CaZnSi5As [P-3m1] was studied in DFT-r2SCAN, where its formation energy equals -0.29 eV/atom.
PbO [P6_3mc] was studied in r2SCAN+rVV10, where its atomic volume equals 21.1 Å³/atom. Measurements on PbO (P4/nmm) find a volume of 19.65 Å³/atom (30 K, diffraction).
Within DFT-r2SCAN, KNa2BO3 [Pmmn] is found to have a formation energy of -2.09 eV/atom.
LaOsTcO6 [P312] was studied in DFT-r2SCAN, where its magnetic moment equals 0.00 μ_B/atom.
cubic antiperovskite Ba3BiN was studied in r2SCAN+rVV10, where its magnetic moment equals 0.00 μ_B/atom.
GdTiSi [P4/nmm] was studied in r2SCAN+rVV10, where its ρ equals 6.20 g/cm^3, its energy above the convex hull of competing phases equals -32 meV per atom, its cohesive energy equals 5.41 eV/atom and its electronic DOS g(E_F) equals 0.40 per eV per atom.
V3AsN [Cmcm] was studied in r2SCAN+rVV10, where its ρ equals 6.69 g/cm^3, its energy above the convex hull of competing phases equals 56 meV per atom, its cohesive energy equals 5.43 eV/atom and its electronic DOS g(E_F) equals 0.61 per eV per atom.
Within PET-MAD-S 1.6 (machine-learned potential), ordered Ta0.5Nb0.5Mo [Fm-3m] (cell parameters taken from TaWMo2) is found to have a Hill shear modulus of 77.28 GPa, an isotropic Young's modulus in the Voigt–Reuss–Hill (VRH) scheme of 202.5 GPa, an elastic stiffness coefficient c11 of 299.6 GPa, an elastic stiffness coefficient c12 of 116.6 GPa, an elastic stiffness coefficient c44 of 69.01 GPa and a ν_H of 0.310.
Within DFT (LDA), beta-GaSe (at 0.5 GPa) is found to have a directionally averaged hole effective mass (harmonic mean) of 0.187 m_0. Measurements on GaSe (hexagonal, P63/mmc) at ambient pressure find a hole mass of 0.8 m_e (in the basal plane).
Within DFT-HSE06, Ag2FeGaTe4 [P-4m2] is found to have a theoretical energy gap of 0.80 eV.
La2FeAlO6 [P2_1/c] was studied in r2SCAN+U, where its ρ equals 6.56 g/cm^3 and its energy above the convex hull of competing phases equals 16 meV per atom.
TbTl7 [Fm-3m] was studied in a learned potential, quasi-harmonic to first order, on a structure that the potential relaxed and DFT didn't, where its mean linear thermal expansivity at 300 K calculated with a machine-learned force field (MLFF) equals 25.3 ×10⁻⁶ K⁻¹, its Grüneisen parameter γ at 300 K (MLIP) equals 2.33, its thermal pressure coefficient at 300 K from a machine-learning potential equals 3.61 MPa/K, its α_a(300 K) from a machine-learned interatomic potential equals 25.3 ×10⁻⁶ K⁻¹, its α_b (300 K, MLIP) equals 25.3 ×10⁻⁶ K⁻¹ and its α_c (300 K, MLIP) equals 25.3 ×10⁻⁶ K⁻¹.
Li2MnOS [I2_12_12_1] was studied in DFT-r2SCAN, where its current spin polarization along the optimal direction equals 0.0 %, its max. AM spin splitting equals 0.00 eV, its average altermagnetic spin splitting equals 0.000 eV and its energy of the lowest non-altermagnetic order relative to the lowest altermagnetic order equals -23.0 meV per magnetic atom.
Within DFT-PBE, Zn2SnSiO6 [R3] (biaxially strained by +3% in the (0001) plane) is found to have a CBM effective mass of 0.22 m_0.
Within DFT-r2SCAN, Sr2Fe3O4Cl2 [I4/mmm] is found to have a highest magnetic moment on any atom of 3.31 μB, a magnetization of 0.00 T, a magnitude of the spin polarisation of the Fermi-level density of states of 0.0 % and a min(E_non-FM) − E_FM of -7 meV per magnetic atom.
CuMo2Cl7 [P2_1/m] was studied in DFT-r2SCAN, where its ρ equals 3.18 g/cm^3, its energy above the convex hull of competing phases equals 26 meV per atom and its cohesive energy equals 3.49 eV/atom.